Simulation summary

BaSr₂ZnSi₂O₈ (space group P3̄m1) / DFT-LDA / calculated smallest direct gap 4.566 eV
SrCaS₂O₈ (space group P3̄m1) / PBEsol+D3(BJ) / calculated smallest direct gap 5.296 eV
LaBrClI (space group P1̄) / DD-PBE0 / calculated smallest direct gap 4.497 eV
C₂₀H₁₆Cl₄Cu₄N₄ (space group P1̄) / rVV10 / calculated smallest direct gap 1.217 eV
GeBi4Te7 (space group P-3m1), -1.6% uniaxial strain along [11-20] / evGW0@PBEsol / calculated smallest direct gap 0.800 eV [measured: unstrained GeBi4Te7 (P-3m1): band gap 0.22 eV (0 K, intrinsic conductivity against temperature)]
Ca₃TaN₃ (space group Cmcm) / vdW-DF-cx / calculated smallest direct gap 0.866 eV
beta-Bi₂O₃, [110] axis strained by +1%, remaining dimensions unchanged / HSE06 hybrid DFT / calculated smallest direct gap 2.839 eV / energy relative to the unstrained cell 0.223 meV/atom / uniaxial stress, positive in tension 0.713 GPa [measured: unstrained Bi2O3 (β, tetragonal, P-421c): band gap 2.58 eV]
Ca₃Bi₂ (space group R3̄c) / HSE06 hybrid DFT / calculated smallest direct gap 1.303 eV
layered LiCoO₂ (space group R3̄m), [11̄00] axis strained by +3.6%, remaining dimensions unchanged / HSE06 hybrid DFT / calculated smallest direct gap 4.234 eV
Cd₃Se₂Te (space group P3m1), biaxial ε∥ = +1.5%, (0001) plane / HSE06 hybrid DFT / calculated smallest direct gap 1.019 eV / energy relative to the unstrained cell 3.376 meV/atom / mean in-plane stress, positive in tension 1.146 GPa
Be₂SnSiP₄ (space group I4̄) / GW (G₀W₀@r2SCAN) / calculated smallest direct gap 2.034 eV
Ba₅P₄ (space group Cmce), (001) surface plane, film 12.5 angstroms in thickness / DFT (PBEsol) / calculated smallest direct gap 0.972 eV